At the r²SCAN+rVV10 with HSE06 band edges level, the point defect Al_Ca in monoclinic Ba2CaAl2P4 [#12] (optimal growth conditions for forming the defect) shows a formation energy (E_F = E_g/2) of 0.76 eV.

At the r²SCAN level, orthorhombic ScRuRhAl [#47] shows an unsigned quadrupole coupling constant (QCC) of Al of 4.20 MHz and a max. NQR freq. (Al) of 1.17 MHz.

According to r²SCAN, monoclinic Li6Nd(BO3)3 [#14] has a second-order elastic constant C46 of 11.3 GPa.

According to r²SCAN+rVV10, orthorhombic Y2CoS5 [#58] has a mass density of 4.44 g cm⁻³, a cohesive energy per atom of 5.23 eV per atom and a total density of states (TDOS) at E_F of 0.067 per eV per atom.

At the r²SCAN level, monoclinic Na3LuF7 [#8] shows a formation energy of -3.17 eV per atom.

According to r²SCAN, tetragonal Pd2AgAl3 [#123] has an Im ε_inter at ħω = 3 eV of 11 and an Im ε_inter at ħω = 5 eV of 5.3.

According to r²SCAN, Ni5Sb [Cmme] has a DOS at the Fermi level of 1.11 per eV per atom.

According to MACE-MPA-0 (machine-learned potential), tetragonal Pd12CuSn3 [#123] has a volume per atom of 16.2 Å3/atom.

At the r²SCAN level, the (100) surface of LaPtSi2 [Cmcm] shows a workfunction of 3.87 eV.

At the HSE06 level, cubic MnTeS [#216] shows a theoretical smallest direct gap of 0.71 eV.

According to HSE06, monoclinic HfZrSeS5 [#6] has a theoretical smallest direct gap of 1.90 eV.

According to GGA-PBEsol, ScNbSe4 [P2/c] has a lowest zone-centre optic mode frequency (negative when imaginary) of 33.77 1/cm.

At the vdW-DF2 level, monoclinic CuP2 [#14] (remark: it relaxed far from the starting structure) shows a volume per atom of 18.8 Å3/atom. Experiment gives it a volume of 16.14 Å³/atom (diffraction).

According to r²SCAN, orthorhombic Sc2Ru3Sn [#65] has a minimum ruthenium–tin bond distance d_min of 2.75 Å and a minimum scandium–ruthenium bond distance d_min of 2.75 Å.

According to r²SCAN, B2 MnHg has a volume per atom of 18.2 Å3/atom. Measurements on MnHg (Pm-3m) find a volume of 18.38 Å³/atom (diffraction).

At the HSE06 level, cubic MoRhCoCu [#216] (remark: not the ground state) shows a lowest zone-centre optic mode frequency (negative when imaginary) of 159.2 1/cm.

At the r²SCAN level, recoil-free γ-ray resonance absorption by tin-119 in monoclinic Ac3Al4Sn2 [#12] shows an isomeric shift of Sn referred to CaSnO3 or SnO2 of 1.70 mm/s, a QS(Sn) of 0.57 mm/s, a principal EFG component V_zz at the Sn site of -6.93 ×10²¹ V/m² and a tin electric field gradient (EFG) asymmetry parameter of 0.00.

At the r²SCAN+rVV10 level, a-Al18.8Si13La6.5O56.7N4.9 (remark: a learned potential made the glass) shows an ε_∞ of 2.99 and a zero-frequency dielectric constant of 10.1.

According to r²SCAN with spin–orbit coupling, Bi4Ti3O12 [I4/mmm] has a S_undoped(900 K) of -278 uV/K.

At the r²SCAN+U level, monoclinic Bi3Mn2O7 [#4] shows a formation energy of -1.57 eV per atom.

At the r²SCAN level, rhombohedral Na3Y3NpS8 [#166] shows a Np-site μ_spin magnitude (incl. SOC) of 2.77 μ_B.

At the r²SCAN+rVV10 level, LiPb2GaBr6 [R3] shows an effective mass of electrons in the (001) plane of 1.1 m_0 and an electron m* (∥ c) of 0.93 m_0.

At the optB88-vdW level, trigonal Sn3Ge3Si2 [#156] shows a volume per atom of 27.6 Å3/atom.

According to r²SCAN, monoclinic SrY2Si2S8 [#9] has a VB1–VB2 splitting of 0.00 eV.